Crystal; Symmetry; Case; Method; Calculated largest gap near EF [eV]; Calculated E_LUMO − E_HOMO [eV]; Total spin moment ms of the cell [μ_B]; Maximum spin magnetic moment on a single atom [μ_B]; expt.
MnCN2; R-3m; P substituting for N, 1 in 16; HSE06; 2.658; 2.658; 0.000; 4.541; undoped MnCN2 (R-3m): band gap = 3.4 eV (powder, 295 K, N K-edge X-ray emission and absorption)